DFT results

We ran r2SCAN meta-GGA on Pd₄Pt₄Zn (space group #139) (remark: metallic, and in good metals electrons carry most of the heat) and found that its bulk/shear modulus ratio is 3.43, its longitudinal sound velocity v_L is 4.36 km/s, its sound velocity v_T (shear mode) is 2.00 km/s, its Debye sound velocity v_D is 2.25 km/s, its Debye temp. is 273 K and its amorphous limit of the lattice thermal conductivity is 0.77 W m⁻¹ K⁻¹.
When Sr₂TaO₃N (space group #63) is calculated with r2SCAN meta-GGA, the bulk/shear modulus ratio is 1.80, the longitudinal sound velocity v_L is 6.00 km/s, the sound velocity v_T (shear mode) is 3.39 km/s, the Debye sound velocity v_D is 3.77 km/s, the Debye temp. is 458 K and the amorphous limit of the lattice thermal conductivity is 1.2 W m⁻¹ K⁻¹.
We ran r2SCAN meta-GGA on KFe₂As₂ (space group #139) and found that its bulk/shear modulus ratio is 1.57, its longitudinal sound velocity v_L is 3.80 km/s, its sound velocity v_T (shear mode) is 2.23 km/s, its Debye sound velocity v_D is 2.47 km/s, its Debye temp. is 264 K and its amorphous limit of the lattice thermal conductivity is 0.59 W m⁻¹ K⁻¹. In experiments on KFe2As2 (I4/mmm), the Debye temperature is 224 K (single crystal, calorimetric, relaxation calorimetry).
When Y3Cu2Al9 (space group Immm) is calculated with r2SCAN meta-GGA (remark: metallic, and in good metals electrons carry most of the heat), the bulk/shear modulus ratio is 1.38, the longitudinal sound velocity v_L is 6.52 km/s, the sound velocity v_T (shear mode) is 3.96 km/s, the Debye sound velocity v_D is 4.38 km/s, the Debye temp. is 495 K and the amorphous limit of the lattice thermal conductivity is 1.2 W m⁻¹ K⁻¹.
We ran r2SCAN meta-GGA on Ti₃Ni (space group #223) (remark: metallic, and in good metals electrons carry most of the heat) and found that its bulk/shear modulus ratio is 3.53, its longitudinal sound velocity v_L is 5.84 km/s, its sound velocity v_T (shear mode) is 2.65 km/s, its Debye sound velocity v_D is 2.99 km/s, its Debye temp. is 361 K and its amorphous limit of the lattice thermal conductivity is 1.0 W m⁻¹ K⁻¹.
We ran r2SCAN meta-GGA on CuGe₃P₄ (space group #31) (remark: metallic, and in good metals electrons carry most of the heat) and found that its bulk/shear modulus ratio is 1.73, its longitudinal sound velocity v_L is 5.84 km/s, its sound velocity v_T (shear mode) is 3.34 km/s, its Debye sound velocity v_D is 3.71 km/s, its Debye temp. is 410 K and its amorphous limit of the lattice thermal conductivity is 0.96 W m⁻¹ K⁻¹.
We ran r²SCAN+U on Ni2Fe3Nb(PO4)6 (space group R3) and found that its bulk/shear modulus ratio is 2.38, its longitudinal sound velocity v_L is 7.79 km/s, its sound velocity v_T (shear mode) is 4.04 km/s, its Debye sound velocity v_D is 4.53 km/s, its Debye temp. is 587 K and its amorphous limit of the lattice thermal conductivity is 1.7 W m⁻¹ K⁻¹.
We ran r2SCAN meta-GGA on LaRh₃Cu₂ (space group #191) (remark: metallic, and in good metals electrons carry most of the heat) and found that its bulk/shear modulus ratio is 2.52, its longitudinal sound velocity v_L is 4.95 km/s, its sound velocity v_T (shear mode) is 2.53 km/s, its Debye sound velocity v_D is 2.83 km/s, its Debye temp. is 331 K and its amorphous limit of the lattice thermal conductivity is 0.86 W m⁻¹ K⁻¹.
When Tl₂HgSnSe₄ (space group #121) is calculated with r²SCAN+rVV10, the bulk/shear modulus ratio is 2.12, the longitudinal sound velocity v_L is 2.56 km/s, the sound velocity v_T (shear mode) is 1.38 km/s, the Debye sound velocity v_D is 1.54 km/s, the Debye temp. is 151 K and the amorphous limit of the lattice thermal conductivity is 0.32 W m⁻¹ K⁻¹.
We ran r2SCAN meta-GGA on Ba₃Zn₄Al₂ (space group #12) (remark: metallic, and in good metals electrons carry most of the heat) and found that its bulk/shear modulus ratio is 2.06, its longitudinal sound velocity v_L is 3.45 km/s, its sound velocity v_T (shear mode) is 1.87 km/s, its Debye sound velocity v_D is 2.09 km/s, its Debye temp. is 205 K and its amorphous limit of the lattice thermal conductivity is 0.43 W m⁻¹ K⁻¹.
We ran r2SCAN meta-GGA on LaAu₂Zn₂ (space group #139) (remark: metallic, and in good metals electrons carry most of the heat) and found that its bulk/shear modulus ratio is 5.36, its longitudinal sound velocity v_L is 3.32 km/s, its sound velocity v_T (shear mode) is 1.28 km/s, its Debye sound velocity v_D is 1.45 km/s, its Debye temp. is 157 K and its amorphous limit of the lattice thermal conductivity is 0.43 W m⁻¹ K⁻¹.
When IrSb₃S₆ (space group #11) is calculated with r²SCAN+rVV10, the bulk/shear modulus ratio is 1.75, the longitudinal sound velocity v_L is 3.46 km/s, the sound velocity v_T (shear mode) is 1.97 km/s, the Debye sound velocity v_D is 2.19 km/s, the Debye temp. is 231 K and the amorphous limit of the lattice thermal conductivity is 0.52 W m⁻¹ K⁻¹.
We ran r2SCAN meta-GGA on SnP₂ (space group #205) (remark: metallic, and in good metals electrons carry most of the heat) and found that its bulk/shear modulus ratio is 1.83, its longitudinal sound velocity v_L is 5.28 km/s, its sound velocity v_T (shear mode) is 2.97 km/s, its Debye sound velocity v_D is 3.31 km/s, its Debye temp. is 356 K and its amorphous limit of the lattice thermal conductivity is 0.82 W m⁻¹ K⁻¹.
When La₂TeO₅ (space group #14) is calculated with r2SCAN meta-GGA, the bulk/shear modulus ratio is 2.29, the longitudinal sound velocity v_L is 4.99 km/s, the sound velocity v_T (shear mode) is 2.62 km/s, the Debye sound velocity v_D is 2.93 km/s, the Debye temp. is 346 K and the amorphous limit of the lattice thermal conductivity is 0.90 W m⁻¹ K⁻¹.
When BaTiTeO₆ (space group #149) is calculated with r2SCAN meta-GGA, the bulk/shear modulus ratio is 2.36, the longitudinal sound velocity v_L is 5.53 km/s, the sound velocity v_T (shear mode) is 2.88 km/s, the Debye sound velocity v_D is 3.22 km/s, the Debye temp. is 387 K and the amorphous limit of the lattice thermal conductivity is 1.0 W m⁻¹ K⁻¹.
When La₂Mg₂Co (space group #123) is calculated with r2SCAN meta-GGA (remark: metallic, and in good metals electrons carry most of the heat), the bulk/shear modulus ratio is 1.98, the longitudinal sound velocity v_L is 3.96 km/s, the sound velocity v_T (shear mode) is 2.18 km/s, the Debye sound velocity v_D is 2.43 km/s, the Debye temp. is 237 K and the amorphous limit of the lattice thermal conductivity is 0.50 W m⁻¹ K⁻¹.